Computed values

According to r2SCAN with HSE06 band edges, a magnesium-on-yttrium substitution (Mg_{Y}) in yttrium carbodiimide (space group C2/m, no. 12) (in equilibrium with the phases into which the crystal would decompose) (remark: further charges may be stable) has a formation energy with Fermi level at valence band top (charge 0) of 2.79 eV and a formation energy with Fermi level at valence band top (charge -1) of 3.83 eV. According to r2SCAN with HSE06 band edges, interstitial W in diamond cubic Si (space group Fd-3m) (in the growth that favours it most) has a formation energy with Fermi level in mid gap of 4.25 eV. At the r2SCAN+U+rVV10 level, CsMnAcBr6 (space group P-31c, no. 163) shows a mean Bader charge (Cs) of 0.87 e, a mean Bader charge (Mn) of 1.37 e, a mean Bader charge (Ac) of 2.18 e and a mean Bader charge (Br) of -0.74 e. At the DFT-r2SCAN level, Na2HgThS4 (space group P2/m, no. 10) shows an energy above hull of 73 meV/atom, a cohesive energy of 3.97 eV/atom, a density of 5.34 g/cm³ and a formation energy with spin-orbit coupling of -1.425 eV/atom. At the an estimate of Ce³⁺'s light (r2SCAN+U ΔSCF and a learned potential's force constants, scaled to measurement) level, Li4Sr3CaGa3AlN8 (space group Pm, no. 6) shows an estimated energy of Ce³⁺'s 5d-4f emission of 1.98 eV. In experiments on GeSe (Pnma), the volume is 22.91 Å³/atom (diffraction). At the DFT-r2SCAN level, germanium selenide (space group P213, no. 198) shows a volume of 25.0 Å³/atom. At the DFT-r2SCAN level, Ag12AlSn3 (space group P4/mmm, no. 123) shows a unscreened plasma energy of free electrons of 7.20 eV, a least unscreened plasma energy over polarisations of 6.67 eV, a plasmonic quality −ε1/ε2 at 633 nm of 2.6, a sunlight absorbed by an opaque piece of 20 %, a daylight through a 10 nm film of 42 % and a width of hyperbolic range of 0.00 eV. According to DFT-r2SCAN, Sr7Ir4O15 (space group P21, no. 4) has a mean Bader charge (Sr) of 1.62 e, a mean Bader charge (Ir) of 1.63 e and a mean Bader charge (O) of -1.19 e. At the DFT-r2SCAN level, CeNd2Os2 (space group Immm, no. 71) shows a shear modulus of 33 GPa and a Young's modulus of 89 GPa. At the DFT-r2SCAN level, Zr5Pb3Sb (space group P63/mcm, no. 193) shows a volume of 23.1 Å³/atom. In experiments on TlMnCl3 (phase not stated), the ordered moment is 4.7 μB (for Mn, 4.2 K, neutron diffraction). At the r2SCAN+U+rVV10 level, thallium manganese chloride (space group Pnma, no. 62) shows a largest spin moment within a sphere of 4.44 μB, a mean spin splitting in the top 1 eV of filled states of 0.009 eV, a mean spin splitting in the bottom 1 eV of empty states of 0.004 eV and a best other order less best altermagnet of 0.1 meV per magnetic atom. At the r2SCAN shifted to the HSE06 gap level, KBCF6 (space group P21/c) shows a refractive index at 589 nm (along b) of 1.37, a refractive index at 589 nm (at 36° from c) of 1.38 and a refractive index at 589 nm (at 49° from a) of 1.39. According to Meep, on r2SCAN+U with the gap of HSE06, YCu2O4 (space group C2/c, no. 15) has a wire-grid extinction ratio at 193 nm of 7.9 dB and a wire-grid transmittance at 193 nm of 42 %. At the r2SCAN+U shifted to the HSE06 gap level, BaCaFe4O7 (space group Cc, no. 9) shows a theoretical onset above band gap of 0.05 eV, a direct absorption at 589 nm of 0.85 per μm and an efficiency of an ideal solar cell 0.5 μm thick by direct absorption of 18.6 %. When unstrained ZnTe (cubic, F-43m) is measured, the band gap is 2.26 eV (300 K). According to DFT (LDA), zinc telluride (space group P6422, no. 181) (+1.2% biaxial strain in the (11-20) plane) has a theoretical smallest direct gap of 0.492 eV. According to DFT-r2SCAN, hexagonal yttrium indium oxide (space group P63cm, no. 185) has an electrons per atom (filled shells, O 2p) of 5.0 and a band centre from the valence band top (filled shells, O 2p) of -1.66 eV. According to r2SCAN with hybrid band edges, the a-Al2O3/InP insulator-semiconductor interface (remark: a learned potential made the glass; this method failed its lab check) has an electron barrier of 2.929 eV and a hole barrier of 2.992 eV. At the DFT-r2SCAN level, SrIn2SnO6 (space group R-3, no. 148) (at 600 K) shows a frequency below which heat is carried in 100 nm grains (50%) of 74 cm-1 and a frequency below which heat is carried in 100 nm grains (90%) of 179 cm-1. At the rVV10 level, Hg2AsI2 (space group P-1, no. 2) (on the lattice of Hg2SbI2) shows a lowest optical phonon at the zone centre (negative if imaginary) of 22.25 cm⁻¹. At the DFT-r2SCAN level, a (0 0 1)-oriented DyCoC surface (space group P42/mmc, no. 131) (a half layer of Dy termination above CoC) (remark: 4f moments left out) shows a moment within spheres of topmost atoms (Co) of 1.31 μB. At the DFT-r2SCAN level, cadmium tellurate (space group P2/c, no. 13) shows an electrons per atom (filled shells, O 2p) of 5.1 and a band centre from the valence band top (filled shells, O 2p) of -2.62 eV. Experiment gives La2Zr2O7 (Fd-3m) a bulk modulus of 168 GPa (powder, synchrotron XRD in a diamond anvil cell). At the BLYP level, pyrochlore lanthanum zirconate shows a bulk modulus of 149 GPa. According to DFT-r2SCAN, Ti3Ir4In (space group P4/mmm, no. 123) has a mean Bader basin volume (Ti) of 8.9 Å³, a mean Bader basin volume (Ir) of 20.4 Å³ and a mean Bader basin volume (In) of 14.1 Å³. According to DFT-r2SCAN, Ti6ZnSb (space group Pm-3) has a quadrupole coupling size (Zn) of 1.09 MHz, a highest NQR line (Zn) of 0.310 MHz, a field gradient Vzz (Sb) of -0.59 ×10²¹ V/m², a field gradient's asymmetry (Sb) of 0.11, a quadrupole coupling size (Sb) of 7.78 MHz and a highest NQR line (Sb) of 2.33 MHz.